DFT results

HSE06 gives Ba3ThSe7 (Imm2) (on the r2SCAN+rVV10 structure) a theoretical E$_{gap}$ of 1.8 eV. Measurements on La3TaO7 (Cmcm) find a band gap of 4.6 eV (orthorhombic weberite). HSE06 gives weberite-type La3TaO7 (Cmcm) a theoretical E$_{gap}$ of 5.2 eV. r2SCAN predicts that AgSiBO$_4$ (I-4) has a theoretical E$_{gap}$ of 3.1 eV. HISS predicts that intermetallic Au$_5$ZnAl$_2$ (Cmmm) has a theoretical E$_{gap}$ of 0.0 eV. HSE06 gives ordered RbEuSb$_{0.5}$As$_{0.5}$ (P4mm) a theoretical E$_{gap}$ of 1.4 eV. r2SCAN+D3(BJ) gives SnTiS$_2$Se$_2$ (P-3m1) (same cell size and shape as TiPtS$_2$Se$_2$) a theoretical E$_{gap}$ of 0.0 eV. r2SCAN+rVV10 gives the niobium carbide Nb$_3$C$_2$ (P-3m1) a theoretical E$_{gap}$ of 0.0 eV. HSE06 gives ZnSiN$_2$ (P3m1) (+1.5% [11-20] uniaxial strain, lateral dimensions fixed) a theoretical E$_{gap}$ of 2.0 eV. HSE06 gives AuYSrTe$_2$S (Cmcm) a theoretical E$_{gap}$ of 1.4 eV. r2SCAN gives Ca3Si2 (P4/mbm) a theoretical E$_{gap}$ of 0.0 eV. HSE06+D3 predicts that the yttrium bismuth oxide YBiO$_4$ (P4/nbm) has a theoretical E$_{gap}$ of 2.6 eV. HSE06 predicts that Ba$_2$MgO$_6$H$_6$ (P2$_1$/c) has a theoretical E$_{gap}$ of 6.5 eV. PBEsol+DMFT predicts that the manganese nitride Mn$_2$N (Pnnm) (+2% biaxial strain parallel to (001), zero out-of-plane strain) has a theoretical E$_{gap}$ of 0.0 eV. HSE06 gives Co2MnTe3 (P21/m) a theoretical E$_{gap}$ of 0.0 eV. HSE06 predicts that the bismuth mercury selenide Bi$_4$HgSe$_7$ (P-3m1) has a theoretical E$_{gap}$ of 0.8 eV. HSE06 gives HgAl2Br8 (C2/m) a theoretical E$_{gap}$ of 3.2 eV. PBEsol+D3 predicts that ordered Ba$_{0.5}$Sr$_{0.5}$PbBr (R3m) (1:1 superlattice) has a theoretical E$_{gap}$ of 0.0 eV. HSE06 predicts that the cesium manganese oxide Cs$_2$MnO$_4$ (Pnma) has a theoretical E$_{gap}$ of 2.0 eV. HSE06 gives the bismuth nickel telluride BiNi$_2$Te$_2$ (P6$_3$/mmc) a theoretical E$_{gap}$ of 0.0 eV. As measured, unstrained SnCdP2 (I-42d) has a band gap of 1.14 eV. HSE06 gives SnCdP$_2$ chalcopyrite (biaxially strained by -1% in the (100) plane) a theoretical E$_{gap}$ of 1.2 eV. HSE06 predicts that MoK$_2$O$_3$S (C2/m) has a theoretical E$_{gap}$ of 4.0 eV. GW (G₀W₀@r2SCAN) predicts that Sn$_2$HfGeO$_8$ (Cmm2) has a theoretical E$_{gap}$ of 3.9 eV. r2SCAN predicts that intermetallic LaCuAu$_4$Al$_2$ (R-3m) has a theoretical E$_{gap}$ of 0.0 eV. DD-RSH-CAM gives the indium gallium nitride InGa$_2$N$_3$ (I-4m2) (+3% [001] uniaxial strain, lateral dimensions fixed) (remark: doubtful: the k-mesh, or the interpolation on it, may be too coarse) a theoretical E$_{gap}$ of 1.4 eV. HSE06+D3(BJ) gives a nanosheet of ordered Hf$_{0.5}$Ti$_{0.5}$Se$_{1.25}$Te$_{0.75}$ (Pm) (2-layer) a theoretical E$_{gap}$ of 0.0 eV. HSE06 predicts that the vanadium tungsten bromide V₂WBr₁₂ (No. 12) has a theoretical E$_{gap}$ of 1.6 eV. HSE06 gives the sodium tin zirconium sulfide Na$_2$SnZrS$_4$ (P2/m) a theoretical E$_{gap}$ of 0.3 eV. HSE06 gives VLiO$_2$F$_2$ (P2$_1$/m) a theoretical E$_{gap}$ of 3.5 eV. HSE06 predicts that hexagonal Bi2Ge2Te5 (P-3m1) (remark: without spin-orbit coupling) has a theoretical E$_{gap}$ of 0.8 eV. r2SCAN predicts that Sr2IrZn (Amm2) has a theoretical E$_{gap}$ of 0.0 eV. In the lab, SnCdCu2Se4 (I-42m) shows a band gap of 0.98 eV. PBE0 gives stannite SnCdCu$_2$Se$_4$ a theoretical E$_{gap}$ of 1.2 eV. HSE06 gives BiSbS$_3$ (Pnma) a theoretical E$_{gap}$ of 1.8 eV.